According to r2SCAN, trigonal W$_2$AlTlO$_8$ in No. 164 has a D$_{calc}$ of 6.07 g cm⁻³, a formation energy with respect to competing phases of 18 meV per atom and a cohesive energy E$_c$ of 6.06 eV/atom.
According to r2SCAN+rVV10, trigonal CdLiI$_3$ in No. 156 has a heat of formation of -0.93 eV/atom.
At the r2SCAN level, In substituting for Cd (next to 1 S and 3 Te) in Cd2Zn3S3Te2 in R3m (25% In) (remark: doubtful) shows a net magnetic moment of the simulation cell (spin only) of 0.416 μ_B and a highest spin magnetic moment among all atomic sites of 0.069 μ_B.
According to r2SCAN, cubic V$_{16}$Ta$_5$Sc$_3$ in No. 215 has a heat of formation of 0.07 eV/atom.
In the lab, ZrTiO4 (Pbcn) shows a refractive index of 2.2 (film, at 500 nm). According to r2SCAN, of the electrons alone, at long wavelengths, monoclinic zirconium titanate in No. 7 has a refractive index n of 2.379 and an optical birefringence of 0.185.
According to PBE+D3(BJ), a 2D sheet of orthorhombic antimony trisulfide in No. 62 (1 layer) has a cleavage energy E$_{cl}$ of 0.58 J m-2.
In the lab, Al2Sr3As4 (C2/c) shows a density of 4.259 g/cm³ (monoclinic, 200 K, from X-ray cell). According to r2SCAN+rVV10, monoclinic Al$_2$Sr$_3$As$_4$ in No. 15 has a D$_{calc}$ of 4.27 g cm⁻³, a formation energy with respect to competing phases of -42 meV per atom and a cohesive energy E$_c$ of 4.01 eV/atom.
According to PBE, tetragonal Ir$_2$CoTi in No. 99 (remark: doubtful: it includes the strain energy of another functional's geometry) has a heat of formation of -0.20 eV/atom.
At the r2SCAN level, orthorhombic Al$_6$Pt$_5$Y$_3$ in No. 71 shows a calculated VBM–CBM gap of 0.00 eV.
At the r2SCAN+rVV10 level, rhombohedral BaBH$_4$Br in No. 160 shows a heat of formation of -0.91 eV/atom.
At the optB86b-vdW level, tetragonal Lu$_2$O$_2$ClF in No. 129 shows a D$_{calc}$ of 8.42 g cm⁻³.
According to r2SCAN, LiPdH in I4122 has a volume per atom of 10.7 Å³ per atom.
According to PBE, hexagonal Ga$_2$Mg in No. 194 has a G of 8.8 GPa and a modulus of elasticity of 25 GPa.
According to r2SCAN+rVV10, monoclinic HgP$_4$ in No. 10 has a volume per atom of 23.1 Å³ per atom.
At the r2SCAN level, EuHf(BO3)2 in No. 148 shows a volume per atom of 12.1 Å³ per atom.
At the r2SCAN, at 300 K with vibrations level, BaB2C5 in C2 shows a vibrationally corrected r²SCAN volume at 300 K of 13.49 Å³ per atom.
As measured, SnO2 (P42/mnm) has a volume of 11.97 Å³/atom (diffraction). According to PBEsol, rutile tin dioxide has a volume per atom of 12.2 Å³ per atom.
According to LDA (VWN), NaTl-type GaLi (remark: doubtful) has a density of states within about 0.2 eV of the Fermi energy of 0.128 states/eV per atom.
According to HSE06, orthorhombic ZrPO$_3$N in No. 46 has a calculated VBM–CBM gap of 4.94 eV.
According to PBE, tetragonal Hf$_2$GeSiO$_8$ in No. 82 (-3% biaxial strain in the (110) plane) has a c lattice constant of 10.24 Å, a D$_{calc}$ of 8.211 g cm⁻³, an average nearest-neighbor distance of 1.785 Å, a shortest bond length from Ge to its first coordination sphere of 1.775 Å, a maximum distance from Ge to its first-shell neighbors of 1.785 Å and a strain perpendicular to the (110) plane of 2.674 %.
According to r2SCAN, monoclinic La$_2$C$_2$I in No. 12 has a ρ$_{ph}$(300 K) along the best-conducting direction (r2SCAN) of 26.91 μΩ·cm, a resistivity anisotropy ρ$_{max}$/ρ$_{min}$ (r2SCAN) of 35.99, a phonon contribution to the resistivity at 77 K (Ziman formula, r2SCAN meta-GGA) of 8.71 μΩ·cm, a temperature coefficient of resistivity (TCR) due to electron-phonon scattering at 300 K, calculated with r2SCAN of 0.409 % per K, a Drude relaxation time at 300 K (r2SCAN) of 8.2 fs and a plasma energy ħω_p (r2SCAN) of 3.09 eV.
According to r2SCAN+rVV10, monoclinic PdBeLiBr$_5$ in No. 6 (remark: without LO-TO splitting) has a highest Γ-point phonon frequency of 543 cm⁻¹.
At the PBE+D3(BJ) level, trigonal Sn$_4$S$_7$Se in No. 156 shows an effective mass of electrons of 0.37 m_e.
At the HSE06@PBE level, tetragonal PbCaLi$_2$O$_4$ in No. 121 shows a calculated VBM–CBM gap of 3.08 eV.
According to r2SCAN, AgBiO2 in P21/m has a magnetic moment per atom of 0.00 μB/atom.
According to PBEsol, TaMo in Cmmm has a density of states within about 0.2 eV of the Fermi energy of 0.666 states/eV per atom, an average v$_F$ of 6.939 10⁵ m/s, a direction-averaged ω$_p$ of 8.033 eV and a (ρλ)_avg over directions of 6.410 10⁻¹⁶ Ω m².
In experiments on SrO (Fm-3m), the electronic permittivity is 3.31 (NaCl type). At the r2SCAN level, rock salt strontium oxide in No. 225 shows a high-frequency dielectric constant ε$_∞$ of 3.52, a min. optical phonon freq. (Γ point) of 214 cm⁻¹, a maximum zone-center phonon frequency with LO-TO splitting of 470 cm⁻¹ and a mean wavenumber of the polar vibrational modes of 214 cm⁻¹.
According to r2SCAN+rVV10, Bi4O7 in P-1 has a low-frequency dielectric constant of 34.0.
When Ba3V2O8 (R-3m) is measured, the density is 5.14 g/cm³ (hexagonal, 298 K). According to r2SCAN, gurimite (barium orthovanadate) has a D$_{calc}$ of 5.16 g cm⁻³, a formation energy with respect to competing phases of -141 meV per atom and a cohesive energy E$_c$ of 6.08 eV/atom.
At the r2SCAN level, SrPd2ZnGa in No. 107 shows a D$_{calc}$ of 7.26 g cm⁻³ and a Fermi-level density of states of 0.56 per eV per atom.
As measured, BaO (Fm-3m) has a highest zone-centre phonon of 146 cm⁻¹ (infrared TO mode). At the PBEsol level, hexagonal barium oxide in No. 194 (remark: without LO-TO splitting) shows a highest Γ-point phonon frequency of 253 cm⁻¹.
At the LDA level, magnesium aluminate spinel (-4.5% biaxial strain in the (001) plane) shows a calculated smallest valence-to-conduction band gap at the same k-point of 5.580 eV.